First-principles data

Within DFT-PBEsol, cubic Ag3Al (Fm-3m) is found to have a density of states within about 0.2 eV of the Fermi level of 0.265 states/eV per atom and a mean Fermi velocity of 13.37 10⁵ m/s. Within DFT-PBEsol, cubic RhCdSb (F-43m) is found to have a net moment of 0.0 μB per atom. Within MACE-MPA-0 (machine-learned potential), tetragonal TiAlN2 (P-4m2) is found to have a lowest optical phonon at the zone centre (negative if imaginary) of 213.6 cm⁻¹. tetragonal Eu2Cu6P5 (I4/mmm) was studied in DFT-r2SCAN, where its energy of formation equals -0.6 eV per atom. Within PBE0, cubic Rb2MgHgF6 (Fm-3m) is found to have a computed least direct gap of 5.87 eV and a density of 5.31 g/cm³. monteponite (CdO) (+0.75% biaxial strain in the (111) plane) was studied in PBE+D3(BJ), where its lowest optical phonon at the zone centre (negative if imaginary) equals 240.6 cm⁻¹. Within DFT-r2SCAN, tetragonal CaPrAlO4 (I4mm) (remark: 4f moments left out) is found to have a net moment of 0.0 μB per atom. orthorhombic Sr2ScOsO6 (Cmc2_1) was studied in DFT-r2SCAN, where its largest atomic moment equals 1.18 μB, its magnetisation equals 0.00 T and its lead of parallel spins over the best other order equals -196 meV per magnetic atom. As measured, Sr2ScOsO6 (P21/c) has an ordered moment of 1.6 μB (powder, for Os, neutron diffraction).